We ran BEEF-vdW on Mg3As2 [P-4m2] and found that its atomic volume is 24.7 Å³/atom. As measured, Mg3As2 (Pn-3m) has a volume of 22.70 Å³/atom (diffraction). When Ni2MnF6 [P42/mnm] is calculated with r²SCAN+U+rVV10, the mass density is 4.52 g/cm³ and the energy above the lowest-energy combination of other phases is 5 meV/atom.